DFT results

According to r2SCAN's bands fitted to HSE06's (with spin-orbit coupling), tetragonal La₂PbS₄ (I-42d) has a band gap of the bands used, in HSE06 with spin-orbit coupling of 2.53 eV.
At the HSE06 level, a Pb_Ag center (next to 10 Ag and 2 Sn) in tetragonal SnAg₈ (I4/mmm) (1 in 24) shows a density of states within about 0.4 eV of the Fermi level of 0.238 states/eV per atom.
According to PBEsol, rhombohedral Ga₄InP₂As₃ (R3m) (+1.2% biaxial strain in the (0001) plane) has a lowest optical phonon at the zone centre (negative if imaginary) of 41.21 cm⁻¹.
At the QSGW level, rhombohedral perovskite NbKO₃ (-1% biaxial strain in the (11-20) plane) shows a calculated band gap of 4.55 eV.
At the r2SCAN with HSE06 band edges level, Hf on Li's site in RbLiHfS3 (Cmcm) (in the growth that favours it most) shows a formation energy with Fermi level at valence band top (charge +3) of -4.44 eV and a formation energy with Fermi level at valence band top (charge +1) of -0.55 eV.
According to PBEsol, cubic Co₄YMg (F-43m) has a density of states within about 0.4 eV of the Fermi level of 1.156 states/eV per atom, a spin polarisation near the Fermi level of -59.39 % and a largest spin moment on one atom of 1.298 μB. In experiments on Co4YMg (F-43m), the ordered moment is 1 μB (for Co, spontaneous magnetization per Co atom).
At the HSE06 level, a Cuᵢ center in melt-quenched amorphous silicon-nitrogen-oxygen (36.4 at.% Si, 18.2 at.% N and 45.5 at.% O) (mean over sites) (remark: this method failed its lab check in oxides; a learned potential made the glass; HSE06 spreads holes too much in silica) shows an effective correlation energy U (charge +1) of 3.95 eV and an effective correlation energy U (charge 0) of -1.00 eV.
According to r2SCANh, olivine-type LuLiSiO₄ has an electronic permittivity of 2.95, a lowest optical vibration at Γ of 71 cm⁻¹ and a highest vibration at Γ, with the longitudinal shift of 1091 cm⁻¹.
According to r2SCAN+rVV10, tetragonal AgFr₅PoO₂ (P4/mmm) has a mean electron mass of 0.38 m_e.
At the r²SCAN level, orthorhombic Nb₂P (Pnma) shows a permittivity at 633 nm (ε1) of -0.01 and a permittivity at 633 nm (ε2) of 22.
According to r²SCAN, tetragonal GaZn₂LiSe₄ (I-42m) has an energy of formation of -0.95 eV/atom.
According to r2SCANh, hexagonal Sn₁₂PbBa₃O₁₆ (P-6) has an energy of formation of -1.70 eV/atom.
According to r²SCAN, orthorhombic Rh₂Ca₃Sb₃ (Cmcm) has a states at Fermi level with spin-orbit coupling of 0.45 per eV per atom.
According to r2SCAN and r2SCAN+rVV10, InAsS4 (I-4) has an electronic permittivity of 5.52, an ionic permittivity of 3.53, a refractive index of 2.35, a birefringence of 0.069, a reflectance below the gap of 0.162 and an electronic polarisability of 21.8 Å³ per formula unit.
According to r²SCAN, hexagonal Al₂Cu₄CaSr (P-6m2) (remark: metallic, and in good metals electrons carry most of the heat) has a bulk over shear modulus of 1.86, a longitudinal sound speed of 4.80 km/s, a transverse sound speed of 2.68 km/s, a mean sound speed of 2.99 km/s, a Debye temperature of 327 K and a minimum lattice thermal conductivity of 0.76 W/(m K).
According to r2SCAN+rVV10, red lead (100) on a SrZn₂P₂(0001) substrate has a work of separation of 0.590 J/m², a shortest distance across of 2.08 Å and an interface dipole of -0.187 eV.
At the r²SCAN level, Ni3Pt3Ga2 (Pmmm) shows a mean Bader basin volume (Ni) of 10.9 Å³, a mean Bader basin volume (Pt) of 17.3 Å³ and a mean Bader basin volume (Ga) of 10.5 Å³.
At the r2SCAN+SOC level, holes in Ba3Al3P5 (R-3c) shows a Seebeck coefficient at 900 K (doping 1e+18 per cm³) of 690 μV/K, a Seebeck coefficient at 900 K (doping 1e+19 per cm³) of 491 μV/K, a Seebeck coefficient at 900 K (doping 1e+20 per cm³) of 292 μV/K and a Seebeck coefficient at 900 K (doping 1e+21 per cm³) of 92 μV/K.
At the r²SCAN level, orthorhombic Ag₂PdLa₂ (Amm2) shows a mean Bader charge (La) of 1.44 e, a mean Bader charge (Pd) of -1.05 e and a mean Bader charge (Ag) of -0.92 e.
According to r²SCAN, La2Mg3Zn3Ge3 (P-62m) has an electrons per atom (filled shells, Ge 4s) of 1.5, a band centre from the Fermi level (filled shells, Ge 4s) of -8.93 eV, an electrons per atom (filled shells, Ge 4p) of 3.8 and a band centre from the Fermi level (filled shells, Ge 4p) of -2.72 eV.
According to r2SCAN shifted to the HSE06 gap, orthorhombic TiSc₂O₅ (Cmc2₁) has a refractive index at 589 nm (along a) of 2.04, a refractive index at 589 nm (along b) of 2.09 and a refractive index at 589 nm (along c) of 2.05.
At the r²SCAN level, Sr3Mg2Zn (P4/mmm) shows a unscreened plasma energy of free electrons of 4.30 eV, a lowest plasmon of 8.93 eV, a plasmonic quality −ε1/ε2 at 633 nm of 0.47, a sunlight absorbed by an opaque piece of 34 %, a daylight through a 10 nm film of 39 % and a width of hyperbolic range of 0.00 eV.
At the r²SCAN level, rhombohedral Ta₃TiMg₄N₈ (R-3m) shows a unscreened plasma energy of free electrons of 4.83 eV, a least unscreened plasma energy over polarisations of 2.83 eV, a lowest plasmon of 1.92 eV, a width of clear window above plasmon of 0.56 eV, a sunlight absorbed by an opaque piece of 53 % and a daylight through a 10 nm film of 90 %.
At the HSE12 level, a neutral Vac_Co center in orthorhombic CoHf₃ (Cmcm) (24-atom cell) shows a density of states within about 0.4 eV of the Fermi level of 0.769 states/eV per atom.